Simulation summary

Task: estimate the r2SCAN meta-GGA result for ordered Ta0.5Nb0.5 (Fd-3m).
Answer: lowest optical-branch frequency at the BZ center (negative for an imaginary mode) 139.9 cm-1, orientation-averaged linear thermal expansion coefficient α_L(300 K) 7.048 ppm/K, Grüneisen constant γ at room temperature 1.734, C_p at room temperature 25.28 J/(mol K) and entropy (298.15 K) 39.01 J/(mol K)

Task: estimate the PET-OMAD-S (machine-learned potential) result for TiRuRhAl (F-43m).
Answer: lowest optical-branch frequency at the BZ center (negative for an imaginary mode) 228.2 cm-1, orientation-averaged linear thermal expansion coefficient α_L(300 K) 7.833 ppm/K, Grüneisen constant γ at room temperature 1.772, C_p at room temperature 90.56 J/(mol K) and entropy (298.15 K) 99.48 J/(mol K)

Task: estimate the DFT (PBEsol) result for ZrMoSi (Pnma).
Answer: lowest optical-branch frequency at the BZ center (negative for an imaginary mode) 130.8 cm-1, orientation-averaged linear thermal expansion coefficient α_L(300 K) 6.080 ppm/K, Grüneisen constant γ at room temperature 1.547, C_p at room temperature 67.80 J/(mol K) and entropy (298.15 K) 75.81 J/(mol K)

Task: estimate the PET-OMAD-S (machine-learned potential) result for AgBiSCl2 (Cmcm).
Answer: lowest optical-branch frequency at the BZ center (negative for an imaginary mode) 32.09 cm-1, orientation-averaged linear thermal expansion coefficient α_L(300 K) 20.92 ppm/K, Grüneisen constant γ at room temperature 1.552, C_p at room temperature 122.35 J/(mol K) and entropy (298.15 K) 207.05 J/(mol K)

Task: estimate the DFT (PBEsol) result for SrBe2PAs (I4mm).
Answer: lowest optical-branch frequency at the BZ center (negative for an imaginary mode) 98.73 cm-1, orientation-averaged linear thermal expansion coefficient α_L(300 K) 13.86 ppm/K, basal-plane linear expansion coefficient α_⊥ at room temperature 13.36 ppm/K, c-axis coefficient of thermal expansion (CTE) at room temperature 14.84 ppm/K, Grüneisen constant γ at room temperature 1.427 and C_p at room temperature 107.80 J/(mol K)

Task: estimate the PET-OMAD-S (machine-learned potential) result for CuPt3 (Pmmm).
Answer: lowest optical-branch frequency at the BZ center (negative for an imaginary mode) 77.47 cm-1, orientation-averaged linear thermal expansion coefficient α_L(300 K) 8.708 ppm/K, Grüneisen constant γ at room temperature 2.218, C_p at room temperature 97.92 J/(mol K) and entropy (298.15 K) 155.44 J/(mol K)

Q: What does PET-OMAD-S (machine-learned potential) give for MgRh2Al (P4/mmm)?
A: The lowest optical-branch frequency at the BZ center (negative for an imaginary mode) is 134.2 cm-1, the orientation-averaged linear thermal expansion coefficient α_L(300 K) is 9.696 ppm/K, the basal-plane linear expansion coefficient α_⊥ at room temperature is 9.715 ppm/K, the c-axis coefficient of thermal expansion (CTE) at room temperature is 9.658 ppm/K, the Grüneisen constant γ at room temperature is 1.732 and the C_p at room temperature is 90.92 J/(mol K).

Q: What does DFT (PBEsol) give for TiPtSi (P63mc)?
A: The lowest optical-branch frequency at the BZ center (negative for an imaginary mode) is 96.57 cm-1, the orientation-averaged linear thermal expansion coefficient α_L(300 K) is 6.672 ppm/K, the Grüneisen constant γ at room temperature is 1.348, the C_p at room temperature is 68.49 J/(mol K) and the entropy (298.15 K) is 86.31 J/(mol K).

Q: What does PET-OMAD-S (machine-learned potential) give for SnSi5 (Cmc21)?
A: The lowest optical-branch frequency at the BZ center (negative for an imaginary mode) is 40.40 cm-1, the orientation-averaged linear thermal expansion coefficient α_L(300 K) is 1.411 ppm/K, the Grüneisen constant γ at room temperature is 0.188, the C_p at room temperature is 126.60 J/(mol K) and the entropy (298.15 K) is 151.56 J/(mol K).

Q: What does PET-OMAD-S (machine-learned potential) give for TaW2N3 (R32)?
A: The lowest optical-branch frequency at the BZ center (negative for an imaginary mode) is 158.6 cm-1, the orientation-averaged linear thermal expansion coefficient α_L(300 K) is 6.169 ppm/K, the basal-plane linear expansion coefficient α_⊥ at room temperature is 8.783 ppm/K, the c-axis coefficient of thermal expansion (CTE) at room temperature is 0.942 ppm/K, the Grüneisen constant γ at room temperature is 1.999 and the C_p at room temperature is 121.38 J/(mol K).

Q: What does DFT (PBEsol) give for Sr2CuO3 (Immm)?
A: The lowest optical-branch frequency at the BZ center (negative for an imaginary mode) is 120.2 cm-1, the orientation-averaged linear thermal expansion coefficient α_L(300 K) is 12.23 ppm/K, the Grüneisen constant γ at room temperature is 1.533, the C_p at room temperature is 132.24 J/(mol K) and the entropy (298.15 K) is 148.56 J/(mol K).

Q: What does r2SCAN meta-GGA give for Ba2HfPdO6 (Fm-3m)?
A: The lowest optical-branch frequency at the BZ center (negative for an imaginary mode) is 124.0 cm-1, the orientation-averaged linear thermal expansion coefficient α_L(300 K) is 7.833 ppm/K, the Grüneisen constant γ at room temperature is 1.610, the C_p at room temperature is 205.4 J/(mol K) and the entropy (298.15 K) is 227.5 J/(mol K).

Q: What does DFT (PBEsol) give for thortveitite-type Cd2V2O7?
A: The lowest optical-branch frequency at the BZ center (negative for an imaginary mode) is 83.45 cm-1, the orientation-averaged linear thermal expansion coefficient α_L(300 K) is 3.328 ppm/K, the Grüneisen constant γ at room temperature is 0.400, the C_p at room temperature is 210.5 J/(mol K) and the entropy (298.15 K) is 256.5 J/(mol K).
Experimentally, it has a heat capacity of 223 J/(mol K) (320 K, differential scanning calorimetry).

Q: What does DFT (PBEsol) give for NbPtSi (Pnma)?
A: The lowest optical-branch frequency at the BZ center (negative for an imaginary mode) is 82.61 cm-1, the orientation-averaged linear thermal expansion coefficient α_L(300 K) is 7.561 ppm/K, the Grüneisen constant γ at room temperature is 2.107, the C_p at room temperature is 69.51 J/(mol K) and the entropy (298.15 K) is 89.79 J/(mol K).

Task: estimate the PET-OMAD-S (machine-learned potential) result for B5N4Sb (I-4).
Answer: lowest optical-branch frequency at the BZ center (negative for an imaginary mode) 301.2 cm-1, orientation-averaged linear thermal expansion coefficient α_L(300 K) 5.663 ppm/K, basal-plane linear expansion coefficient α_⊥ at room temperature 4.920 ppm/K, c-axis coefficient of thermal expansion (CTE) at room temperature 7.151 ppm/K, Grüneisen constant γ at room temperature 1.397 and C_p at room temperature 127.6 J/(mol K)

Q: What does r2SCAN meta-GGA give for BaMg2Sb2 (Fddd)?
A: The lowest optical-branch frequency at the BZ center (negative for an imaginary mode) is 44.81 cm-1, the orientation-averaged linear thermal expansion coefficient α_L(300 K) is 13.74 ppm/K, the Grüneisen constant γ at room temperature is 1.309, the C_p at room temperature is 120.75 J/(mol K) and the entropy (298.15 K) is 202.85 J/(mol K).